DFT results

Within r2SCAN, As substituting for Se (next to 4 Zn) in HgZn2SSe2 in Imm2 (1 in 10) is found to have a lattice constant a of 3.997 Å, a lattice constant b of 4.067 Å, a lattice constant c of 17.46 Å, a mean distance from the doped site to its 4 nearest neighbours of 2.393 Å and a change in volume per atom of -0.160 %.
Cr2Pd3Pt5 in Pm, No. 6 (ferromagnetic order) was studied in AM05, where its net moment equals 0.53 μB/atom.
CsYCdSe3 in Cmcm, No. 63 (geometry optimized at the r²SCAN+rVV10 level) was studied in evGW0, where its calculated least direct gap equals 3.90 eV. Experiment gives it an optical gap of 2.54 eV (for light along the 11.1 Å axis, at an unstated temperature, by optical absorption, on a single crystal).
Within rev-vdW-DF2, PtPd4Bi(010) surface in C2/m, No. 12 (8.5 Å slab) (remark: doubtful: it includes the strain energy of another functional's geometry) is found to have a surface energy of 1.69 J/m2.
Within r2SCAN+rVV10, Ba4P2Se in I41/amd, No. 141 is found to have a bulk modulus of 24 GPa.
A missing Ag atom in AgGaTeSe in Cc, No. 9 was studied in HSE06, where its transition level above valence band (0/-1) equals 0.03 eV and its transition level below conduction band (0/-1) equals 1.26 eV.
Within r2SCAN+rVV10, SiSSe in Ima2, No. 46 (+1% (010) biaxial strain) (remark: doubtful: it relaxed to a cell whose proportions differ from the given one's by over 8%) is found to have a volume of 26.6 Å³/atom.
Within r2SCAN+rVV10, NaInGeS3 in P21/m, No. 11 is found to have a hole mass (along b) of 0.33 m_e, a hole mass (at 14° from [10−1]) of 7.6 m_e and a hole mass (at 13° from [101]) of 13 m_e.
Within r2SCAN, K2HSCl in P21/m, No. 11 (keeping the K2HSBr lattice) (remark: without LO-TO splitting) is found to have a top optical phonon of 2662 cm-1.
Within r2SCAN, NaLiBaGeS4 in I-4, No. 82 is found to have a quadrupole coupling size (S) of 23.7 MHz and a highest NQR line (S) of 11.9 MHz.
Within HSE06, Fr2AmF8 in I4/mmm, No. 139 is found to have a calculated band gap of 2.42 eV.
Within r2SCAN, Mg2ZrIn3 in Cmmm, No. 65 is found to have a plasma frequency of 4.01 eV, a rms Fermi velocity of 6.59 ×10⁵ m/s, a resistivity times mean free path of 21.2 ×10⁻¹⁶ Ω m², a lowest plasma frequency of 3.59 eV, a highest plasma frequency of 4.63 eV and a resistivity times mean free path along best axis of 16.7 ×10⁻¹⁶ Ω m².
K2GeAs2 in Ibam, No. 72 was studied in r2SCAN+rVV10, where its elastic constant (C11) equals 40.6 GPa, its elastic constant (C12) equals 15.7 GPa, its elastic constant (C13) equals 9.9 GPa, its elastic constant (C22) equals 47.9 GPa, its elastic constant (C23) equals 5.3 GPa and its elastic constant (C33) equals 71.3 GPa.
Within PBE0, a defect pair of H in an interstitial position and Si incorporated on the Y sublattice in bixbyite yttrium(III) oxide (remark: Si_Y–H_i(-2) has rearranged away from the named sites) is found to have a binding energy (positive if they attract) (Si_Y(-1) + H_i(-1) → Si_Y–H_i(-2)) of -0.19 eV.
Within r2SCAN+rVV10, BiSbSe3(201) surface in Pnma, No. 62 is found to have a surface energy of 0.30 J/m2.
ordered ZnTe0.5S0.5 in P-4m2, No. 115 was studied in PBEsol, with HSE06's band energies, where its acoustic phonons' share of the electrons' resistance, to the nearest 5% equals 0.00 %, its momentum relaxation time of electrons equals 63 fs, its electron mobility from full matrix elements, along the best axis equals 590 cm²/(V s), its size of the Seebeck coefficient with 10¹⁸ electrons per cm³, by that model equals 240 μV/K, its electrons' density-of-states mass on HSE06's bands equals 0.19 mₑ and its electron mobility in the basal plane, where the crystal is tetragonal, trigonal or hexagonal equals 540 cm²/(V s).
A neutral O interstitial in La2ScAlO6 in R3 (30-atom cell) was studied in PBEsol, where its calculated widest gap near the Fermi level equals 3.800 eV and its calculated gap between filled and empty levels equals 3.800 eV.
Na4NiPtSe4 in Cm, No. 8 was studied in TASK, where its mean electron mass equals 0.89 m_e.
Within r2SCAN+rVV10 with HSE06 band edges, Pr incorporated on the Cd sublattice in ordered CdTe0.25Se0.25S0.5 in I-42m, No. 121 (remark: 4f levels left out) is found to have a transition level above valence band (+1/0) of 1.57 eV and a transition level below conduction band (+1/0) of 0.02 eV.
Within r2SCAN+rVV10, Rb2NpO4 in I4/mmm, No. 139 is found to have a largest atomic moment of 0.94 μB, a magnetisation of 0.00 T and a lead of parallel spins over the best other order of -13 meV per magnetic atom.
Within r2SCAN+rVV10, TaNi2Te3 in P21/m, No. 11 is found to have a bulk modulus of 38 GPa.
trirutile-type Li2MoF6 in P42/mnm was studied in r2SCAN+U, where its mean Bader charge (Li) equals 0.92 e, its mean Bader charge (Mo) equals 2.64 e and its mean Bader charge (F) equals -0.75 e.
ordered MgIn0.5Al0.5F4 in C2/m, No. 12 was studied in r2SCAN, where its gap slope with pressure equals -50.1 meV/GPa, its calculated gap slope with log volume equals 1.53 eV, its calculated least direct gap slope with log volume equals 1.61 eV and its hydrostatic bulk modulus equals 30.5 GPa.
Rb2TbBiSe4 in P2/m, No. 10 was studied in r2SCAN+rVV10 shifted to the HSE06 gap, where its refractive index at 589 nm (nearly perpendicular to the ab plane) equals 2.63, its refractive index at 589 nm (at 5° from a) equals 2.96 and its refractive index at 589 nm (along b) equals 2.98.